DFT results

monoclinic Ca2In2Ga (C2/m)
functional: r²SCAN
remark: metallic, and in good metals electrons carry most of the heat
bulk/shear modulus ratio: 1.57
longitudinal speed of sound: 4.13 km s⁻¹
transverse elastic wave velocity vt: 2.43 km s⁻¹
average speed of sound: 2.69 km s⁻¹
θD: 268 K
minimum phonon thermal conductivity: 0.56 W m-1 K-1

tetragonal Fe2NiPdN (P4/mmm), (100) facet, outermost layer FePd, subsurface FeNiN and, on the other side, outermost layer FeNiN, subsurface FePd
functional: r²SCAN
mean surface energy γ: 1.76 J m⁻²
mean direction-averaged surface stress (tensile positive): 3.0 N/m

monoclinic HfO2 (P21/c), La on Hf's site next to Mg on Hf's site
functional: PBE0
remark: the host may rearrange around La_Hf–Mg_Hf(0); the host may rearrange around La_Hf–Mg_Hf(-1)
(0/-) acceptor level above the valence band: 1.26 eV

rhombohedral NaBa3BiO6 (R-3c)
functional: r²SCAN
ab-plane hole mass: 3.8 m_0
effective mass of holes in the c direction: 2.2 m_0

orthorhombic ErCuP2 (Pnma)
functional: r²SCAN
orbital-resolved DOS at EF for Er 5d (eV⁻¹ per Er atom): 0.099
orbital-resolved DOS at EF for Cu 3d (eV⁻¹ per Cu atom): 0.071
orbital-resolved DOS at EF for P 3p (eV⁻¹ per P atom): 0.13

rhombohedral Ge3Si11 (R3m), under uniaxial strain of +2.4% in the [1-100] direction
functional: r²SCAN
strain-induced change in total energy: 6.089 meV/atom
uniaxial stress σ (positive in tension): 3.928 GPa

cubic Ca3Pb (Pm-3m)
functional: HSE06 + spin-orbit coupling
intrinsic carrier conc. (T = 300 K): 8.2e+19 cm^-3
intrinsic carrier conc. (T = 600 K): 1.2e+20 cm^-3
intrinsic carrier conc. (T = 900 K): 1.9e+20 cm^-3

triclinic CsCa(N3)3·H2O (P-1), mobile electrons
functional: HSE06 + spin-orbit coupling
thermopower S with 1e+18 carriers/cm³ at 900 K: -724 μV/K
thermopower S with 1e+19 carriers/cm³ at 900 K: -526 μV/K
thermopower S with 1e+20 carriers/cm³ at 900 K: -327 μV/K
thermopower S with 1e+21 carriers/cm³ at 900 K: -130 μV/K

wurtzite CdO (P63mc)
functional: LDA
average volume per atom: 15.8 Å^3/atom
observed: CdO (Fm-3m): volume 12.95 Å³/atom (diffraction)

orthorhombic RbNdMnTe3 (Cmcm)
functional: r²SCAN+rVV10
electron effective mass: 1.70 m_0

tetragonal Cu2MgSiTe4 (I-42m)
functional: PET-OMat-S (machine-learned potential)
elastic constant C44: 28.21 GPa
Poisson's ratio (Hill): 0.321
longitudinal sound speed in the polycrystalline material: 3.831 km s⁻¹
polycrystalline transverse sound velocity: 1.968 km s⁻¹
Debye temperature (elastic): 215.2 K

hexagonal Sc4SnC2As (P-6m2)
functional: r²SCAN
Vzz(Sn): -38.8 ×10²¹ V/m²
asymmetry parameter η of the Sn EFG tensor: 0.00
Vzz(C): 0.33 ×10²¹ V/m²
asymmetry parameter η of the C EFG tensor: 0.00
Vzz(As): -19.1 ×10²¹ V/m²
asymmetry parameter η of the As EFG tensor: 0.00

triclinic ZnIn2TeSe3 (P1), temperature: 300 K
functional: r²SCAN+rVV10
lattice thermal conductivity κL in the a direction: 4.4 W m-1 K-1
b-axis lattice thermal conductivity: 4.7 W m-1 K-1
lattice thermal conductivity along the c axis: 5.2 W m-1 K-1

monoclinic CsTbGeS4 (P21)
functional: r²SCAN+rVV10
electron mass parallel to the b-axis: 0.51 m_0
me*[100]: 2.3 m_0

rhombohedral CdZn3Al8S16 (R3m)
functional: r²SCAN
ab-plane effective electron mass: 0.45 m_0
conduction-band effective mass along c: 0.48 m_0

monoclinic Sr7LaBi6Br2 (Cm)
functional: r²SCAN+rVV10
volumetric mass density: 6.07 g cm⁻³
E_compound − E_competing phases: 90 meV/atom
atomization energy per atom: 3.55 eV per atom
N(EF): 0.36 per eV per atom

monoclinic Ca2NiRuO6 (C2/m), (31-1) facet, outermost layer a half-occupied layer of O, subsurface a half-occupied layer of O and O
functional: r²SCAN
electron work function: 5.71 eV

orthorhombic Cr2Te2BrI (Pmm2), ferromagnetically ordered
functional: rev-vdW-DF2
ΔHf: -0.44 eV per atom

monoclinic K2Li3Br5 (C2/m)
functional: SevenNet-l3i5+D3(BJ) (machine-learned potential)
ΔHf: -1.84 eV per atom

TaCuGa2 (P4/mmm)
functional: r²SCAN
average volume per atom: 14.6 Å^3/atom

MnRu5Al6 (Immm)
functional: r²SCAN
electronic DOS at the Fermi energy: 0.28 per eV per atom

tetragonal TiPdCu (I4mm)
functional: r²SCAN
volume-normalised absorption cross-section of a small spherical particle in water over 400–700 nm: 9.6 μm²/μm³
volume-normalised absorption cross-section of a small spherical particle in water over 700–1350 nm: 4.4 μm²/μm³

FeRh4PdGa2 (P4/mmm)
functional: r²SCAN
Vzz(Fe): -1.11 ×10²¹ V/m²
asymmetry parameter η of the Fe EFG tensor: 0.00
Vzz(Rh): -3.53 ×10²¹ V/m²
asymmetry parameter η of the Rh EFG tensor: 0.61
Vzz(Pd): -4.22 ×10²¹ V/m²
asymmetry parameter η of the Pd EFG tensor: 0.00

CdBr3 (C2)
functional: PBEsol
lowest zone-center optical phonon frequency (negative if imaginary): 22.91 cm^-1

Al6GaSb3As4 (R3m)
functional: optB88-vdW
remark: doubtful: it includes the strain energy of another functional's geometry
ΔHf: -0.39 eV per atom

Sc/amorphous HfSiO4
functional: r²SCAN
remark: a learned potential made the glass; this method failed a lab check: effective work function on HfO₂
effective work function: 3.59 eV

VSn2, (0001)-oriented film, ~7 Å thick, outermost Sn replaced by Pb
functional: LDA
net magnetic moment μ: 0.75 μ_B/atom

tetragonal Ag2BeSnS4 (I-4), bands: hse06, direction: fastest, kelvin: 300, field: 20, length: 50
functional: ensemble Monte Carlo (on r²SCAN's valleys corrected by HSE06)
maximum electron drift velocity: 1.60 10⁷ cm/s
applied field needed to bring electrons to 90% of their highest drift velocity: 46 kV/cm
field strength at which the electron drift velocity vd peaks: 66 kV/cm
percentage fall in electron velocity from its maximum on doubling the field: 23 %
electron drift velocity under an applied field of 20 kV/cm: 0.843 10⁷ cm/s
average electron energy at 20 kV/cm: 0.055 eV

tetragonal MgZn2HgSe4 (I-4)
functional: evGW0@r²SCAN
calculated direct band gap: 2.182 eV

tetragonal SrCa4Te5 (I4/mmm), valence-band holes
functional: r²SCAN + spin-orbit coupling
thermopower S with 1e+18 carriers/cm³ at 900 K: 595 μV/K
thermopower S with 1e+19 carriers/cm³ at 900 K: 398 μV/K
thermopower S with 1e+20 carriers/cm³ at 900 K: 208 μV/K
thermopower S with 1e+21 carriers/cm³ at 900 K: 73 μV/K

Ba6PtN (P-31m)
functional: r²SCAN+rVV10
ρλ along the worst axis: 82.1 ×10⁻¹⁶ Ω m²
spin polarisation of the current: -23 %

As5Ge5Si5Te85 glass
functional: HSE06
remark: a learned potential made the glass
calculated gap without tail states: 1.288 eV